Al2Cu5Ni [P4/mmm, no. 123] by r²SCAN → volume 11.8 Å³/atom
MoN2Ta3 [P3m1, no. 156], (0001) plane strained biaxially by +3% by HSE → volume 13.4 Å³/atom
S2SbTe [P1, no. 1] by rVV10 → volume 28.4 Å³/atom
FeSi2 [Fm-3m], +1.2% biaxial strain in the (001) plane by HSE → volume 12.6 Å³/atom; vs experiment: unstrained FeSi2 (P4/mmm): volume 12.88 Å³/atom (diffraction)
Ca2Pb (dicalcium plumbide) [Pnma, no. 62] by r²SCAN → volume 32.6 Å³/atom
Ge3Hf2SiTi6 [C2, no. 5] by r²SCAN → volume 16.8 Å³/atom
As2CaNi2Zr [P-3m1, no. 164] by r2SCAN+rVV10 → volume 17.3 Å³/atom
AlSe8Zr4 [F-43m, no. 216] by r2SCAN+rVV10 → volume 24.2 Å³/atom